Simulation summary

inverse trirutile Cr2TeO6 was studied in r2SCAN+U, where its absolute ratio of negative- to positive-Grüneisen mode contributions to thermal expansion at 300 K, calculated with r²SCAN+U equals 0.00 % and its average linear thermal expansion coefficient at 300 K from r2SCAN+U in the full quasi-harmonic approximation equals 4.3 ppm/K. Measurements on Cr2TeO6 (P42/mnm) find a linear thermal expansion coefficient of 4.79 10⁻⁶/K (powder, 295 to 973 K, high-temperature X-ray diffraction in vacuum).